Calculated properties

Crystal; experiment; Functional; Calculated smallest direct band-gap energy Eg,dir [eV]; Calculated Eg^SOC [eV]; Calculated SOC-corrected minimum direct gap [eV]
tetragonal Rb2TeI6; optical gap 1.46 eV (300 K, diffuse reflectance); HSE06 hybrid DFT; 2.32; 1.76; 1.99